First-principles data

crystal & symmetry & system & method & remark & result & experiment \\
\hline
CdHgZn2Se4 & P-42m & on the lattice of CdHgZn2S4 & r2SCANh & - & calculated direct gap E$_{g}$,dir 1.713 eV & - \\
K(110) on top of Hf-ended SrHfO$_{3}$(101) (orthorhombic perovskite type) & - & - & r2SCAN+rVV10 & this method failed a lab check: a work of adhesion's change between two substrates & ideal work of separation (W$_{sep}$) 0.690 J/m²; W$_{ad}$ (capped at 2γ_metal) 0.265 J/m²; angle of contact 0 degrees & - \\
AlNiIrZr & F$\bar{4}$3m, cubic & - & DFT (PBEsol) & - & average DOS within approximately ±0.4 eV of the Fermi level 0.664 states/eV per atom & - \\
glassy Ge–As–Te (34 at.% Ge, 26 at.% As and 40 at.% Te) & - & - & r2SCAN+rVV10 & a learned potential made the glass; this method failed its lab check; its conductivities tend to be low & 100 K thermal conductivity by the Allen-Feldman (AF) method 0.137 W/m-K; 150 K thermal conductivity by the Allen-Feldman (AF) method 0.144 W/m-K; 200 K thermal conductivity by the Allen-Feldman (AF) method 0.147 W/m-K; 250 K thermal conductivity by the Allen-Feldman (AF) method 0.149 W/m-K; 400 K thermal conductivity by the Allen-Feldman (AF) method 0.150 W/m-K; 500 K thermal conductivity by the Allen-Feldman (AF) method 0.151 W/m-K & - \\
SnTiMg$_{4}$O$_{8}$ & P$\bar{1}$, triclinic & - & DFT (PBEsol) & - & average electron effective mass 0.88 m_e & - \\
Sc4Mo2Ge3C3 & C2/c & - & r2SCAN meta-GGA & - & Sc 3d partial density of states at the Fermi level per eV per Sc atom 0.25; Mo 4d partial density of states at the Fermi level per eV per Mo atom 0.53; Ge 4s partial density of states at the Fermi level per eV per Ge atom 0.016; Ge 4p partial density of states at the Fermi level per eV per Ge atom 0.17; C 2p partial density of states at the Fermi level per eV per C atom 0.063 & - \\
InTe$_{2}$Se & P2$_{1}$/m, monoclinic & - & HSE06 hybrid DFT & - & calculated band gap in the presence of spin-orbit coupling 0.00 eV & - \\
Al$_{8}$Pt$_{6}$Si & R$\bar{3}$, rhombohedral & - & DFT-LDA & doubtful: it includes the strain energy of another functional's geometry & E$_{form}$ -1.0 eV atom⁻¹ & - \\
NaYbMnS3 & P21/m & - & HSE06 hybrid DFT & - & calculated direct band gap 0.56 eV & - \\
ULiF$_{5}$ & I4$_{1}$/a, tetragonal & - & r2SCAN+U & - & bulk/shear modulus ratio 1.87; longitudinal wave velocity 4.73 km s⁻¹; transverse elastic wave velocity v$_{t}$ 2.64 km s⁻¹; average speed of sound 2.94 km s⁻¹; Debye temperature 374 K; minimal lattice thermal conductivity (k$_{min}$) 1.0 W/m-K & - \\
IrNi$_{5}$ & Cmmm, orthorhombic & 193Ir Mössbauer parameters & r2SCAN meta-GGA & - & Ir Mössbauer shift δ (w.r.t. Ir metal) 0.77 mm/s & - \\
WO$_{8}$P$_{2}$ & C2/m, monoclinic & substitutional Ta on the W site (Ta$_\text{W}$) & r2SCAN+rVV10 with HSE06 band edges & - & transition level ε(+1/0) measured down from the CBM 3.13 eV; transition level ε(0/−1) measured from the VBM 1.27 eV; transition level ε(0/−1) measured down from the CBM 2.33 eV & - \\
manganese monouranate (MnUO$_{4}$) & Imma, orthorhombic & (001)-oriented surface & r2SCAN+U & - & surface energy per unit area 0.5 J/m² & - \\
Au$_{4}$AgSr & F$\bar{4}$3m, cubic & - & r2SCAN meta-GGA & - & ω$_{p}$ 4.68 eV; rms electron group velocity at E$_{F}$ 7.86 ×10⁵ m/s; ρ$_{0}$ × λ 18.8 ×10⁻¹⁶ Ω m² & - \\
MnGe$_{4}$S$_{5}$ & I4, tetragonal & - & PET-OMat-S (machine-learned potential) & not the ground state & E$_{form}$ -0.3 eV atom⁻¹ & - \\
Li2NpZr2S6 & C2/m & 237Np Mössbauer spectrum & r2SCAN meta-GGA & - & isomer shift at Np nuclei (NpAl$_{2}$ standard) 14 mm/s & - \\
beta-gallium oxide hydroxide & - & - & r2SCAN meta-GGA & - & E$_{form}$ -1.7 eV atom⁻¹ & GaO(OH) (Pnma): formation enthalpy -705.1 kJ/mol (powder, from solubility measurements and heat-capacity entropy) \\
Sc$_{4}$SiTeSe$_{2}$ & P2/m, monoclinic & - & r2SCAN meta-GGA & - & ω$_{p}$ 3.53 eV; rms electron group velocity at E$_{F}$ 4.93 ×10⁵ m/s; ρ$_{0}$ × λ 20.7 ×10⁻¹⁶ Ω m²; ω$_{p}$,min 2.73 eV; maximum plasma energy ħω_p 4.03 eV; resistivity scaling figure of merit ρλ for the best axis 16.5 ×10⁻¹⁶ Ω m² & - \\
BaSc2Si3O10 & P21/m & neutral Ba vacancy, Ba-rich & r2SCAN meta-GGA & - & defect formation energy 11.2 eV & - \\
amorphous Sn79Al7In7Zn7 oxide & - & - & r2SCAN+rVV10 & a learned potential made the glass & harmonic heat capacity at 500 K 0.460 J/(g K); harmonic heat capacity at 600 K 0.475 J/(g K) & - \\
TaBiBa$_{2}$O$_{6}$ & R$\bar{3}$, rhombohedral & - & r2SCAN meta-GGA & - & m$_{n}$* parallel to the (001) plane 0.58 m_e; electron effective mass along c 0.53 m_e & - \\
AgNi$_{5}$Sc$_{6}$ & Cmmm, orthorhombic & - & r2SCAN meta-GGA & - & avg. Bader charge (Sc) 1.49 e; avg. Bader charge (Ni) -1.51 e; avg. Bader charge (Ag) -1.40 e & - \\
Ba3In4Sn4 & Immm & - & r2SCAN meta-GGA & - & calculated energy band gap 0.0 eV & - \\
CrTlGe$_{2}$Cl$_{8}$ & P$\bar{3}$, trigonal & - & r2SCAN+U+rVV10 shifted to the HSE06 gap & - & photon energy hν at the 1 per micron onset of direct absorption 3.27 eV; calculated absorption threshold measured from the band-gap energy 0.20 eV; photon energy hν at the 10 per micron onset of direct absorption 4.31 eV; direct optical absorption coefficient α at λ = 589 nm 0.00 per μm; photovoltaic efficiency limit of a 0.5 μm film from direct optical transitions 1.9 % & - \\
Ca2PdPt3Ge4 & P-4m2 & - & r2SCAN meta-GGA & - & principal EFG component V$_{zz}$ at the Ca site 0.81 ×10²¹ V/m²; η$_{Q}$(Ca) 0.36; absolute value of the nuclear quadrupole coupling constant of calcium 0.802 MHz; highest NQR transition frequency for Ca 0.170 MHz; principal EFG component V$_{zz}$ at the Pd site 5.93 ×10²¹ V/m²; η$_{Q}$(Pd) 0.00 & - \\
Zn$_{6}$RhMn & P$\bar{6}$m2, hexagonal & - & r2SCAN + spin-orbit coupling & - & orbital magnetic moment of rhodium with spins along c -0.004 Bohr magnetons; orbital contribution to the Rh magnetic moment with spins oriented along the a axis 0.005 Bohr magnetons & - \\
Co$_{6}$MnP$_{4}$ & P$\bar{6}$m2, hexagonal & - & r2SCAN meta-GGA & - & logarithmic volume derivative of the magnetic moment 1.54; inverse volume compressibility 217 GPa & - \\
GaAuS$_{2}$ & I$\bar{4}$2d, tetragonal & - & r2SCAN meta-GGA & - & energy above the hull (EAH) 107 meV per atom; E$_{coh}$ per atom 3.49 eV atom⁻¹; theoretical density 6.49 g/cc; ΔH$_{f}$ (incl. SOC) -0.434 eV atom⁻¹ & - \\
VW$_{3}$N$_{4}$ & Pm, monoclinic & - & PET-MAD-S 1.6 (machine-learned potential) & - & lowest optical phonon frequency at Γ (imaginary shown as negative) 120.0 1/cm & - \\
Mg$_{2}$Na$_{3}$H$_{7}$ & I4/mmm, tetragonal & - & r2SCAN meta-GGA & - & Bader volume averaged over Na sites 9.8 Å^3; Bader volume averaged over Mg sites 5.6 Å^3; Bader volume averaged over H sites 14.5 Å^3 & - \\
calcium magnesium nitride (CaMg$_{2}$N$_{2}$) & P$\bar{3}$m1, trigonal & Ca-site vacancy (V$_\text{Ca}$), Δμ at the growth limit of lowest defect ΔH$_{f}$ & r2SCAN with HSE06 band edges & further charges may be stable & ΔE$_{f}$(q = -1) with the Fermi energy at the VBM 5.28 eV; ΔE$_{f}$(q = -2) with the Fermi energy at the VBM 5.99 eV & - \\
NpMg$_{5}$N$_{5}$ & C2/m, monoclinic & - & r2SCAN meta-GGA & - & energy above the hull (EAH) 44 meV per atom; E$_{coh}$ per atom 4.42 eV atom⁻¹; theoretical density 5.36 g/cc; ΔH$_{f}$ (incl. SOC) -1.096 eV atom⁻¹ & - \\